When NbLi3S2Se2 in Cmm2 is calculated with HSE06 hybrid DFT, the calculated band gap is 3.4 eV. We ran HSE06 hybrid DFT on InTbO3 in P6_3cm (remark: 4f levels left out) and found that its calculated band gap is 3.5 eV. When GaNa4Cl5 in C2/m is calculated with HSE06 hybrid DFT, the calculated band gap is 4.7 eV. When BiSr4O7 in P2_1 is calculated with HSE06 hybrid DFT, the calculated band gap is 2.4 eV. We ran HSE06 hybrid DFT on SrSc2Se4 in Pnma and found that its calculated band gap is 1.8 eV. We ran HSE06 hybrid DFT on NdSb in P4/mmm (remark: 4f levels left out) and found that its calculated band gap is 0.0 eV. We ran HSE06 hybrid DFT on AlBa3O4F in Pnma and found that its calculated band gap is 5.8 eV. When In3Al2As3P2 in R3m is calculated with rev-vdW-DF2, the calculated band gap is 0.4 eV. We ran rev-vdW-DF2 on SnZr4S10 in C2/m and found that its calculated band gap is 0.6 eV. When Al2Y3Cd in P4/mmm is calculated with OFR2, the calculated band gap is 0.0 eV. When cubic Sn2Bi2O7 (under uniaxial strain of +2% in the [110] direction, other dimensions fixed) is calculated with HSE06 hybrid DFT, the calculated band gap is 3.8 eV. When unstrained Sn2Bi2O7 (phase not stated) is measured, the optical gap is 2.79 eV (powder, direct-transition Tauc plot, UV-vis diffuse reflectance). We ran HSE06 hybrid DFT on Sn2ZnIr2 in Immm and found that its calculated band gap is 0.0 eV. We ran HSEsol on WC-type VN and found that its calculated band gap is 0.0 eV. Measurements on VN (NaCl type, Fm-3m) find a band gap of 0 eV (a metal, no gap). We ran rev-vdW-DF2 on γ-GaSe in R3m (+1% uniaxial deformation along [11-20]) and found that its calculated band gap is 0.6 eV. When unstrained GaSe (R3m) is measured, the band gap is 2.0 eV. When RhAl3S6 in R-3 (+1.6% uniaxial strain along [0001], other dimensions held) is calculated with MVS, the calculated band gap is 1.3 eV. When Y3CaSr3Te8 in R-3m is calculated with r2SCAN+rVV10, the calculated band gap is 0.0 eV. We ran r2SCAN meta-GGA on CrGa2InS6 in C2/c and found that its calculated band gap is 1.4 eV. We ran HSE06 hybrid DFT on C15H20N2O2 in C2 and found that its calculated band gap is 4.1 eV. When PtAu in Cmmm is calculated with r2SCAN meta-GGA, the calculated band gap is 0.0 eV. Experiment gives Au0.5Pt0.5 (alloy) a band gap of 0 eV (metallic, no gap). When CdCa3O4 in Pmmm (biaxial ε∥ = -1.5%, (001) plane) is calculated with DD-r2SCANH, the calculated band gap is 4.9 eV. When CsMgCl3·6H2O in C2/c is calculated with r2SCAN meta-GGA, the calculated band gap is 5.6 eV. We ran HSE06 hybrid DFT on AgMg2InS4 in I-42m and found that its calculated band gap is 2.8 eV. When AlCu3Co(110) in I4mm (3.8 Å thick film) is calculated with DFT (PBEsol), the calculated band gap is 0.0 eV. When In5Ba2P5 in Pnma is calculated with HSE06 hybrid DFT, the calculated band gap is 0.9 eV.